DFT results

BiTlTe2 [R-3m, no. 166] was studied in DFT-PBEsol, where its mass density equals 8.221 g/cm³, its nearest-neighbor distance averaged over all atoms equals 3.188 Å, its unit-cell edge length a equals 4.501 Å, its c equals 23.09 Å and its mean distance between the bismuth site and the 6 closest atoms equals 3.141 Å. Experimentally, it has a density of 8.06 g/cm³ and a = 4.526, c = 23.12 Å (X-ray diffraction).